Simulation summary

Sr2VMoO6 (Cmme); r²SCAN+U; mean Bader basin volume (Sr): 15.6 Å³; mean Bader basin volume (V): 6.8 Å³; mean Bader basin volume (Mo): 9.9 Å³; mean Bader basin volume (O): 12.3 Å³
C1 Te2 Y3 (C2/c, no. 15); r²SCAN+rVV10; reflectance (450 nm): 35 %; reflectance (550 nm): 34 %; reflectance (633 nm): 30 %; reflectance (650 nm): 29 %
praseodymium orthovanadate (I41/amd, no. 141), temp. 300 K; r²SCAN; lattice thermal conductivity (a): 8.3 W/(m K); lattice thermal conductivity (b): 8.3 W/(m K); lattice thermal conductivity (c): 11 W/(m K)
(131) Al3 Sc1 Ti2 surface (Cmmm, no. 65); GGA-PBEsol; work function: 4.18 eV
Ga4SbAs3 (P-43m); r²SCAN+rVV10; nearest neighbours (Ga–As): 2.47 Å; nearest neighbours (Ga–Sb): 2.58 Å
manganese(III) arsenate (P21/c, no. 14); r²SCAN+U; mean Bader charge (Mn): 1.91 e; mean Bader charge (As): 2.87 e; mean Bader charge (O): -1.19 e
In2GaPSb2 (P3m1), on the lattice of In2GaAsSb2; GGA-PBEsol; lowest optical phonon at the zone centre (negative if imaginary): 25.71 cm⁻¹
VIr2Te3Se3 (Cm); N12 (remark: doubtful: it includes the strain energy of another functional's geometry); energy of formation: -0.27 eV/atom
C6H6BiCl4N3 (P-1, no. 2); HSE; calculated least direct gap: 3.96 eV; calculated band gap with spin-orbit coupling: 3.77 eV; calculated least direct gap with spin-orbit coupling: 3.77 eV
Cu8 O3 Se1 (F-43m, no. 216); r²SCAN+D4; volume: 15.0 Å³/atom
C4 Ca1 Cr4 (I4/m, no. 87); GGA-PBEsol; density: 5.22 g/cm³; energy above competing phases: 51 meV/atom; states at Fermi level: 0.71 per eV per atom
Hf2 S1 Se5 Sn1 (Cm, no. 8); r²SCAN+rVV10 (remark: doubtful: it includes the strain energy of another functional's geometry); energy of formation: -1.18 eV/atom
Ce1 Cl5 Fr1 (Immm, no. 71); r²SCAN+U; hole mass (along b): 2.8 m_e; hole mass (along a): 5.8 m_e
C4 Sc1 Ta4 (I4/m, no. 87); r²SCAN; colour CIELAB (L*): 77; colour CIELAB (a*): 0.00; colour CIELAB (b*): -1; colour CIELAB (C*): 2
Cd2 O8 Zr3 (C2/m, no. 12); r²SCAN; shortest distance from O to its first shell of neighbours: 2.054 Å; longest distance from O to its first shell of neighbours: 2.371 Å
stannite-type Cu2HgSnTe4, antisite Cu on the Sn sublattice (CuSn), growth conditions giving the lowest defect formation energy; r²SCAN+rVV10 with HSE06 band edges (remark: further charges may be stable); formation energy with Fermi level in mid gap: 1.25 eV
barium triselenide (P21212, no. 18); r²SCAN+rVV10; mean Bader basin volume (Ba): 27.4 Å³; mean Bader basin volume (Se): 31.0 Å³
delafossite CuInO2 (R-3m); r²SCAN; isochoric specific heat at 298 K: 0.380 J/(g K)
Sc2PuI6 (C2/m); r²SCAN+rVV10; net moment: 0.00 μB/atom
Ge1 Li2 Te3 (P1, no. 1); WC (remark: doubtful: it includes the strain energy of another functional's geometry); energy of formation: -0.46 eV/atom
Cl3 Rb1 V1 (P63/mmc, no. 194); PBE0 (remark: not the ground state); volume: 27.5 Å³/atom; vs measured: volume = 25.77 Å³/atom (diffraction)
Ag(NH3)CN (Pbcm); r²SCAN+rVV10; elastic constant (C11): 21.8 GPa; elastic constant (C12): 13.9 GPa; elastic constant (C13): 16.7 GPa; elastic constant (C22): 62.9 GPa; elastic constant (C23): 18.2 GPa; elastic constant (C33): 33.1 GPa
HfPdSb (Pnma), dilute Ba solute; r²SCAN (remark: it replaces Hf; with a chemical potential of -0.6 eV for the replaced atom); heat of solution from its element: -0.12 eV
Ge2 H4 O2 S1 Se1 (Pc, no. 7), 2 GPa; r²SCAN+D3(BJ); calculated band gap: 2.58 eV